1. Co5NbTi4 (space group P4/mmm, tetragonal): r2SCAN log moment slope with log volume 1.71, hydrostatic bulk modulus 167 GPa
2. ST12 Ge, ε_biax = -0.5% in the (001) plane: Tersoff (force field) volume 22 Å³/atom; vs experiment: unstrained Ge (P43212): volume 20.45 Å³/atom (diffraction)
3. Pt6Sr2BSb (space group R-3m, rhombohedral): r2SCAN states at the Fermi level 0.27 per eV per atom
4. Al2Os4WTa (space group P4/mmm, tetragonal): r2SCAN calculated band gap 0.0 eV
5. PbTe2(001) slab (space group Pa-3, cubic), 15.3 Å thin film: r2SCAN+rVV10 surface electron affinity 3.8 eV
6. MgCs3H5 (space group I4/mcm, tetragonal): r2SCAN mean electron mass 0.90 m_e
7. VTl4Br7 (space group C2/m, monoclinic): r2SCAN+U+rVV10 electron mass (along c) 13 m_e, electron mass (along b) 38 m_e
8. Bi2CoO7S (space group Pbcm, orthorhombic): r2SCAN+U+rVV10 mean spins with what they induce (Co) 3 μB
9. Ho2Cu2In (space group P4/mbm), (100) surface, ending in Ho over Cu: r2SCAN tensile surface stress averaged over directions 0.8 N/m
10. MgBa2Te3 (space group Pnma, orthorhombic): r2SCAN energy of formation -1.8 eV/atom
11. Pt2Nb (space group I4/mmm, tetragonal): PBEsol+DMFT largest lasting moment of a d shell in the paramagnet 0.115 μB, largest instantaneous moment of a d shell 1.686 μB, mass enhancement of the quasiparticles 1.075
12. BaNb2O11P2 (space group R-3c, rhombohedral): r2SCAN electrons per atom (filled shells, O 2p) 5.0, band centre from the valence band top (filled shells, O 2p) -2.54 eV
13. monoclinic ZrO2 (space group P21/c, monoclinic), scandium substitutional on zirconium adjacent to a hafnium substitutional on zirconium (Sc_Zr–Hf_Zr): HSE06 (remark: shallow levels aren't counted) highest stable charge 2 e, lowest stable charge -1 e
14. wallisite (CuPbTlAs2S5): r2SCAN field gradient Vzz (Tl) -11.2 ×10²¹ V/m², field gradient's asymmetry (Tl) 0.94, field gradient Vzz (Pb) -10.5 ×10²¹ V/m², field gradient's asymmetry (Pb) 0.93, field gradient Vzz (Cu) 7.38 ×10²¹ V/m², field gradient's asymmetry (Cu) 0.26
15. stannite HgCu2GeTe4 (space group I-42m, tetragonal): r2SCAN lowest optical phonon at the zone centre (negative if imaginary) 36.30 cm⁻¹, mean lattice thermal conductivity at 300 K 2.701 W/(m K), lattice thermal conductivity across the c axis at 300 K 2.921 W/(m K), lattice thermal conductivity along the c axis at 300 K 2.262 W/(m K), mean lattice thermal conductivity at 300 K with a single isotope of each element 2.730 W/(m K)
16. HfTi2Te6 (space group P-31m): r2SCAN+D3(BJ) lowest optical phonon at the zone centre (negative if imaginary) 69.04 cm⁻¹
17. KRbCsSb (space group P-3m1, trigonal): r2SCAN+rVV10 electrons per atom (filled shells, Cs 5p) 6.0, band centre from the valence band top (filled shells, Cs 5p) -9.81 eV, electrons per atom (filled shells, Rb 4p) 6.0, band centre from the valence band top (filled shells, Rb 4p) -12.25 eV, electrons per atom (filled shells, K 3p) 6.0, band centre from the valence band top (filled shells, K 3p) -14.80 eV
18. Pm2PrK3O6 (space group C2/m, monoclinic): r2SCAN shifted to the HSE06 gap refractive index at 589 nm (perpendicular to the ab plane) 1.80, refractive index at 589 nm (along a) 1.90, refractive index at 589 nm (along b) 1.90
19. BiInCl6 (space group C2): HSE06 calculated band gap 4.6 eV
20. Fe3CoAl4 (space group P4/mmm), at 8 GPa: rMS-RPBEl density of states within about 0.2 eV of the Fermi level 0.788 states/eV per atom, spin polarisation near the Fermi level -67.30 %, largest spin moment on one atom 0.772 μB
21. Bi2PdFeZr2(101) slab (space group I-42d, tetragonal), half a layer of ZrBi termination above Pd: r2SCAN surface energy 1.4 J/m2
22. TaNbRhAu (space group P4mm): r2SCAN (remark: elastically unstable) density 14.1 g/cm³
23. Ga2Ni2Zr (space group P4/nmm, tetragonal): r2SCAN magnetisation 0.027 T, spin polarisation at Fermi level 16 %
24. Ru3Sc3Pa (space group R3m, rhombohedral): r2SCAN wavelength (dip in reflectance) 460 nm, reflectance (dip in reflectance) 51 %
25. Ba2SeS (space group R-3m), Se vacancy: r2SCAN+rVV10 with HSE06 band edges (remark: further charges may be stable) emission width at 300 K (hole capture at charge +1) 0.43 eV
26. Cr2Tl2TeS6 (space group C2/m, monoclinic): r2SCAN other spins edge below the valence band top 0.70 eV, other spins edge above the conduction band bottom 0.23 eV
27. Li2ZnI4 (space group Pnma): r2SCAN+rVV10 energy above hull 0.0 meV/atom, cohesive energy 2.60 eV/atom, density 4.49 g/cm³, formation energy with spin-orbit coupling -1.053 eV/atom
28. Sc4CaSrO8 (space group F-43m, cubic), ε_biax = +2.25% in the (110) plane: HSE06 lowest optical phonon at the zone centre (negative if imaginary) 150.2 cm⁻¹
29. InMnRbCl4 (space group P21/m, monoclinic): HSE06 sizes of the largest moments within atomic spheres (Mn) 4.30 μB
30. Ni3Gd (space group R-3m, rhombohedral): r2SCAN mean Bader basin volume (Gd) 16.2 Å³, mean Bader basin volume (Ni) 13.6 Å³
31. Al5Cu2Y (space group Immm, orthorhombic): r2SCAN work of adhesion to Mg(0001) by r2SCAN 1.27 J/m², energy of the interface with Mg(0001) by r2SCAN 0.37 J/m², wetting ratio with Mg(0001) by r2SCAN 1.041
32. BiN2F5 (space group Immm, orthorhombic), conduction electrons: r2SCAN with spin–orbit coupling highest power factor over relaxation time (300 K) 5.8 ×10¹⁰ W/(m K² s), highest power factor over relaxation time (600 K) 16 ×10¹⁰ W/(m K² s), highest power factor over relaxation time (900 K) 25 ×10¹⁰ W/(m K² s)